{"formula": "Na2ZnTi3O8", "sg": "R3m, #160", "xc": "r²SCAN", "shortest Zn–O distance [Å]": 1.88, "shortest Ti–O distance [Å]": 1.90, "shortest Na–O distance [Å]": 2.25}
{"formula": "K3PbRh3O8", "sg": "R-3m, #166", "xc": "r²SCAN", "hull distance [meV per atom]": 34, "cohesive energy (E_coh) [eV atom⁻¹]": 4.20, "ρ_calc [g/cc]": 6.04, "E_form (SOC) [eV atom⁻¹]": -1.228}
{"formula": "half-Heusler zirconium nickel tin", "sg": "F-43m, #216", "xc": "r²SCANh", "calculated minimum vertical gap between the valence and conduction bands [eV]": 1.52, "experimental value": "smallest direct gap = 1.0 eV (half-Heusler, single crystal, optical reflectivity with Kramers-Kronig analysis)"}
{"formula": "Eu6SeO12", "sg": "R-3, #148", "xc": "r²SCAN", "formation energy from the elements [eV atom⁻¹]": -2.7}
{"formula": "amorphous Co65B25Ta10", "xc": "r²SCAN", "remark": "a learned potential made the glass", "phonon heat capacity Cv(500 K) in the harmonic approximation [J/g·K]": 0.395, "phonon heat capacity Cv(600 K) in the harmonic approximation [J/g·K]": 0.402}
{"formula": "Sr2MnO3", "sg": "Pnma, #62", "xc": "HSE06", "calculated minimum vertical gap between the valence and conduction bands [eV]": 3.34}
{"formula": "Cd4BeS5", "sg": "I-4, #82", "xc": "r²SCAN", "remark": "signs depend on the cell's orientation", "ionic contribution to the Pockels coefficient r41 [pm/V]": -0.77, "ionic contribution to the Pockels coefficient r63 [pm/V]": -0.64, "ionic contribution to the Pockels coefficient r51 [pm/V]": -0.55, "ionic contribution to the Pockels coefficient r13 [pm/V]": -0.53}
{"formula": "CsK3S2", "sg": "P-4m2, #115", "xc": "r²SCAN+rVV10", "CBM effective mass [mₑ]": 0.38}
{"formula": "BaCaMgP2", "sg": "Cmc21, #36", "xc": "HSE06 + spin-orbit coupling", "intrinsic Seebeck coefficient along the a axis at 900 K [μV K⁻¹]": -699, "thermoelectric power of the undoped crystal parallel to the b axis at 900 K [μV K⁻¹]": -348, "Seebeck coefficient along c at zero doping and T = 900 K [μV K⁻¹]": 425}
{"formula": "gadolinium aluminate perovskite", "sg": "Pnma, #62", "case": "absolute temperature 600 K", "xc": "r²SCAN", "κL [W/m·K]": 5.0, "κ_lat without phonon-isotope scattering [W/m·K]": 5.1, "lattice thermal conductivity κL for 100 nm grains [W/m·K]": 3.9, "thermal diffusivity α (lattice only) [mm²/s]": 1.4, "constant-volume heat capacity [MJ/(m³ K)]": 3.67, "heat-capacity-weighted mean anharmonic linewidth relative to frequency (%)": 3.9}
{"formula": "P63/mmc Hf(10-11) on Pnna BiTaO4(010)", "xc": "r²SCAN+rVV10", "remark": "this method failed a lab check: work of separation", "work of separation [J m⁻²]": 3.12}
{"formula": "ZrGeAs", "sg": "P4/nmm", "xc": "r²SCAN", "K0 [GPa]": 117}
{"formula": "NaScO2", "sg": "I-42d", "xc": "HISS", "lowest zone-center optical phonon frequency (negative if imaginary) [cm^-1]": 179.1}
{"formula": "SrAg2Se2", "sg": "P-3m1", "case": "on the lattice of SrAg2S2", "xc": "HSE06", "lowest zone-center optical phonon frequency (negative if imaginary) [cm^-1]": 66.53}
{"formula": "β-Ca3Al2N4", "case": "N vacancy, 8f (0.16, 0.07, 0.58)", "xc": "DD-RSH-CAM", "remark": "further charges may be stable", "(+2/+3) CTL above the VBM [eV]": 0.84, "(+2/+3) CTL below the CBM [eV]": 3.65, "(+1/+2) CTL above the VBM [eV]": 1.48, "(+1/+2) CTL below the CBM [eV]": 3.01}
{"formula": "VFe4AlSi2", "sg": "R-3m, #166", "xc": "r²SCAN", "K0 [GPa]": 262}